DFT results

Zr₂Nb₂Cu₃ (space group No. 191) was studied in PBEsol, where its E_f equals -0.1 eV atom⁻¹.

Within the Bethe-Salpeter equation (on r2SCAN's bands), AgNbO3 (space group R-3) is found to have an E_b^BSE (lowest singlet exciton) of 0.643 eV, a first bright exciton energy above S_1 of 0.000 meV, an energy spacing from the lowest singlet exciton (S_1) to the first nondark one of 0.000 meV, a total oscillator strength density of the lowest-lying bright exciton of 0.25 per nm³, a lowest bright exciton oscillator strength for optimally polarised light of 0.4 per nm³ and a ΔE_ST of 75.6 meV.

Within PET-OMAD-S (machine-learned potential), ordered Na₀.₂₅Li₀.₇₅Br (space group No. 221) is found to have a shear modulus (VRH average) of 16.93 GPa, a Young's modulus (Voigt–Reuss–Hill average) of 42.24 GPa, a max. Γ phonon freq. (computed cell) of 220.5 cm-1, a ΔH_mix relative to NaBr (Fm-3m) and LiBr (Fm-3m) of 26.53 meV per atom, a Voigt-Reuss-Hill Poisson ratio ν_VRH of 0.247 and a longitudinal sound speed in the polycrystalline material of 3.801 km s⁻¹.

Within PBEsol, CdMnTe₂ (space group No. 156) (remark: not the ground state; doubtful: the gap is so narrow that the bands may be inverted) is found to have an electron effective mass of 1.06 m₀.

beta-SiC (biaxially strained by +1% in the (110) plane) was studied in PBE (remark: doubtful), where its electron effective mass equals 0.30 m₀. Experimentally, unstrained SiC (zincblende, F-43m) has an electron mass of 0.31 m_e.

K2PdTe2 (space group Immm) was studied in a Pourbaix diagram (r2SCAN, with tabulated energies of ions and oxides), where its maximum fraction of atoms other than O and H dissolved or released as gas at pH 7 between −0.7 and 0.7 V equals 76 %, its volume of oxygen-bearing solid products relative to the original volume at the maximum Pourbaix decomposition energy (pH 7, −0.7 to 0.7 V) equals 0.0 and its worst-case Pourbaix instability (pH = 7, E = −0.7 to 0.7 V) equals 0.86 eV atom⁻¹.

ZrCrB₄ (space group No. 65) was studied in PBE, where its max. atomic moment equals 0.74 μB, its magnetic polarization J equals 0.00 T, its Fermi-level spin polarization magnitude equals 0.0 % and its energy by which FM order is favored over the best competing order equals -30 meV per magnetic atom.

B33 ZrAl was studied in r2SCAN, where its V/N equals 20 Å^3/atom.

Within PBE+D3, hcp Mg (+1.5% biaxial (0001) strain at constant perpendicular cell length) is found to have a lowest zone-center optical phonon frequency (negative if imaginary) of 124.1 cm-1.

TiS2I2 (space group C2/m) was studied in r2SCAN+rVV10, where its V/N equals 29 Å^3/atom.

A two-dimensional (2D) nanosheet of rhombohedral MoS₂ (1 ML) was studied in SevenNet-l3i5+D3(BJ) (machine-learned potential), where its energy of cleavage equals 0.5 J m⁻².

Cs₂PdF₅ (space group No. 123) was studied in r2SCAN, where its V/N equals 22 Å^3/atom.